Calculated properties

crystal	space group	case	method	calculated band gap [eV]	lab value
monoclinic Sr2CrSnO6	C2/m, no. 12	-	HSE06 hybrid DFT	2.06	-
monoclinic Na4ZnPd3O8	C2/m, no. 12	-	HSE06 hybrid DFT	1.61	-
Ti2Rh5ZnB2	P4/mbm	-	r2SCAN meta-GGA	0.00	-
MnGe2F6	P21/c	-	r2SCAN+U	4.35	-
tetragonal AlCrGeO6	P42nm, no. 102	-	HSE06 hybrid DFT	0.71	-
orthorhombic calcium peroxide (CaO2)	Immm, no. 71	(001) facet, 9.1 Å film	HSEsol	3.96	-
rhombohedral LaIBrF	R3m, no. 160	-	HSE06 hybrid DFT	4.00	-
ScPd3Au4	Immm	-	r2SCAN meta-GGA	0.00	-
trigonal RbPbSbBr6	P312, no. 149	-	HSE06 hybrid DFT	3.39	-
o-silicon diphosphide	Pbam, no. 55	-	HSE06 hybrid DFT	1.87	optical gap 1.89 eV (300 K, optical absorption)
hexagonal CoBO3	P6322, no. 182	-	r2SCAN meta-GGA	1.20	-
monoclinic Sr2Sb2O5	C2/m, no. 12	-	HSE06 hybrid DFT	2.58	-
triclinic C17H15N5O2	P1, no. 1	-	HSE06 hybrid DFT	2.83	-
monoclinic SbSe2	C2/m, no. 12	+2% biaxial strain in the (001) plane	DD-RSH-CAM	1.05	-
cubic Ti2TaCd	Fm-3m, no. 225	-	r2SCAN meta-GGA	0.00	-
SnPtS4	P-4m2	-	GW (G0W0 from PBEsol)	2.12	-